Calculated properties

Sc₂TiInN [No. 123]; r2SCAN (remark: metallic, and in good metals electrons carry most of the heat); B/G ratio 1.44; longitudinal wave velocity 6.66 km s⁻¹; transverse sound velocity 4.00 km s⁻¹; mean sound velocity vm 4.43 km s⁻¹; Debye temperature θD 516 K; κL,min 1.2 W/(m·K)
NaBaEuSi₃O₉ [No. 19]; r2SCAN; B/G ratio 2.06; longitudinal wave velocity 5.37 km s⁻¹; transverse sound velocity 2.91 km s⁻¹; mean sound velocity vm 3.25 km s⁻¹; Debye temperature θD 406 K; κL,min 1.1 W/(m·K)
YMn₆Si₆ [No. 191]; r2SCAN (remark: metallic, and in good metals electrons carry most of the heat); B/G ratio 1.30; longitudinal wave velocity 7.53 km s⁻¹; transverse sound velocity 4.64 km s⁻¹; mean sound velocity vm 5.12 km s⁻¹; Debye temperature θD 641 K; κL,min 1.7 W/(m·K)
ScAgSb2 [P4/nmm]; r2SCAN (remark: metallic, and in good metals electrons carry most of the heat); B/G ratio 2.72; longitudinal wave velocity 3.85 km s⁻¹; transverse sound velocity 1.91 km s⁻¹; mean sound velocity vm 2.15 km s⁻¹; Debye temperature θD 225 K; κL,min 0.53 W/(m·K)
w-BN [P63mc]; r2SCAN; B/G ratio 0.97; longitudinal wave velocity 16.3 km s⁻¹; transverse sound velocity 10.8 km s⁻¹; mean sound velocity vm 11.8 km s⁻¹; Debye temperature θD 1942 K; κL,min 6.5 W/(m·K); vs experiment: longitudinal speed of sound = 16000 m/s, or 16 km/s (wurtzite, orientational average, inelastic X-ray scattering), transverse speed of sound = 11450 m/s, or 11.45 km/s (wurtzite, orientational average, inelastic X-ray scattering), Debye temperature = 1460 K (w-BN (wurtzite))
IrGe4 [P3121]; r2SCAN (remark: metallic, and in good metals electrons carry most of the heat); B/G ratio 1.77; longitudinal wave velocity 4.85 km s⁻¹; transverse sound velocity 2.75 km s⁻¹; mean sound velocity vm 3.06 km s⁻¹; Debye temperature θD 351 K; κL,min 0.85 W/(m·K); vs experiment: Debye temperature = 357.8 K (calorimetric, low-temperature specific heat)
Y₃Pd₃Cu [No. 44]; r2SCAN (remark: metallic, and in good metals electrons carry most of the heat); B/G ratio 3.40; longitudinal wave velocity 4.19 km s⁻¹; transverse sound velocity 1.92 km s⁻¹; mean sound velocity vm 2.17 km s⁻¹; Debye temperature θD 233 K; κL,min 0.58 W/(m·K)
RbTlSiS₃ [No. 12]; r2SCAN+rVV10; B/G ratio 2.53; longitudinal wave velocity 2.77 km s⁻¹; transverse sound velocity 1.41 km s⁻¹; mean sound velocity vm 1.58 km s⁻¹; Debye temperature θD 155 K; κL,min 0.34 W/(m·K)
Mn3GeCl8 [R-3m]; r2SCAN+U+rVV10; B/G ratio 1.92; longitudinal wave velocity 3.59 km s⁻¹; transverse sound velocity 1.99 km s⁻¹; mean sound velocity vm 2.22 km s⁻¹; Debye temperature θD 230 K; κL,min 0.51 W/(m·K)
LaMgInSn [No. 47]; r2SCAN (remark: metallic, and in good metals electrons carry most of the heat); B/G ratio 1.62; longitudinal wave velocity 3.95 km s⁻¹; transverse sound velocity 2.30 km s⁻¹; mean sound velocity vm 2.55 km s⁻¹; Debye temperature θD 253 K; κL,min 0.53 W/(m·K)
InAlSnF₆ [No. 8]; r2SCAN+rVV10; B/G ratio 2.56; longitudinal wave velocity 2.98 km s⁻¹; transverse sound velocity 1.51 km s⁻¹; mean sound velocity vm 1.69 km s⁻¹; Debye temperature θD 204 K; κL,min 0.55 W/(m·K)
La3Pd4Zn7 [C2/m]; r2SCAN (remark: metallic, and in good metals electrons carry most of the heat); B/G ratio 3.95; longitudinal wave velocity 3.84 km s⁻¹; transverse sound velocity 1.67 km s⁻¹; mean sound velocity vm 1.89 km s⁻¹; Debye temperature θD 210 K; κL,min 0.56 W/(m·K)
Pd₆GaSn₂ [No. 189]; r2SCAN (remark: metallic, and in good metals electrons carry most of the heat); B/G ratio 4.14; longitudinal wave velocity 4.24 km s⁻¹; transverse sound velocity 1.81 km s⁻¹; mean sound velocity vm 2.05 km s⁻¹; Debye temperature θD 240 K; κL,min 0.68 W/(m·K)
Ag₂ZrSn [No. 123]; r2SCAN (remark: metallic, and in good metals electrons carry most of the heat); B/G ratio 2.68; longitudinal wave velocity 4.15 km s⁻¹; transverse sound velocity 2.07 km s⁻¹; mean sound velocity vm 2.32 km s⁻¹; Debye temperature θD 255 K; κL,min 0.63 W/(m·K)
Ca₂AgZn₃Al₄ [No. 115]; r2SCAN (remark: metallic, and in good metals electrons carry most of the heat); B/G ratio 1.95; longitudinal wave velocity 5.17 km s⁻¹; transverse sound velocity 2.85 km s⁻¹; mean sound velocity vm 3.18 km s⁻¹; Debye temperature θD 352 K; κL,min 0.83 W/(m·K)
Sr₅LaTe₆ [No. 12]; r2SCAN+rVV10 (remark: metallic, and in good metals electrons carry most of the heat); B/G ratio 1.65; longitudinal wave velocity 3.76 km s⁻¹; transverse sound velocity 2.18 km s⁻¹; mean sound velocity vm 2.42 km s⁻¹; Debye temperature θD 218 K; κL,min 0.41 W/(m·K)
LuCrB₄ [No. 55]; r2SCAN (remark: metallic, and in good metals electrons carry most of the heat); B/G ratio 0.97; longitudinal wave velocity 7.95 km s⁻¹; transverse sound velocity 5.24 km s⁻¹; mean sound velocity vm 5.73 km s⁻¹; Debye temperature θD 809 K; κL,min 2.3 W/(m·K)
Sc₂PdCu [No. 123]; r2SCAN (remark: metallic, and in good metals electrons carry most of the heat); B/G ratio 2.65; longitudinal wave velocity 5.11 km s⁻¹; transverse sound velocity 2.56 km s⁻¹; mean sound velocity vm 2.87 km s⁻¹; Debye temperature θD 330 K; κL,min 0.85 W/(m·K)
Be2SeS [I-42d]; r2SCAN; B/G ratio 1.39; longitudinal wave velocity 7.12 km s⁻¹; transverse sound velocity 4.31 km s⁻¹; mean sound velocity vm 4.76 km s⁻¹; Debye temperature θD 566 K; κL,min 1.4 W/(m·K)
La3CoAg2 [Cmmm]; r2SCAN (remark: metallic, and in good metals electrons carry most of the heat); B/G ratio 2.77; longitudinal wave velocity 3.18 km s⁻¹; transverse sound velocity 1.57 km s⁻¹; mean sound velocity vm 1.76 km s⁻¹; Debye temperature θD 176 K; κL,min 0.39 W/(m·K)
tavorite LiFe(PO₄)(OH); r2SCAN+U; B/G ratio 1.52; longitudinal wave velocity 7.33 km s⁻¹; transverse sound velocity 4.33 km s⁻¹; mean sound velocity vm 4.80 km s⁻¹; Debye temperature θD 669 K; κL,min 2.0 W/(m·K)
InAlSeS2 [Cmc21]; r2SCAN+rVV10; B/G ratio 1.82; longitudinal wave velocity 4.02 km s⁻¹; transverse sound velocity 2.26 km s⁻¹; mean sound velocity vm 2.52 km s⁻¹; Debye temperature θD 262 K; κL,min 0.58 W/(m·K)
K₂PbBe₂F₈ [No. 166]; r2SCAN; B/G ratio 2.23; longitudinal wave velocity 4.25 km s⁻¹; transverse sound velocity 2.25 km s⁻¹; mean sound velocity vm 2.51 km s⁻¹; Debye temperature θD 316 K; κL,min 0.87 W/(m·K)
Sc₂TiTe₄ [No. 12]; r2SCAN+rVV10; B/G ratio 1.52; longitudinal wave velocity 4.05 km s⁻¹; transverse sound velocity 2.40 km s⁻¹; mean sound velocity vm 2.66 km s⁻¹; Debye temperature θD 262 K; κL,min 0.54 W/(m·K)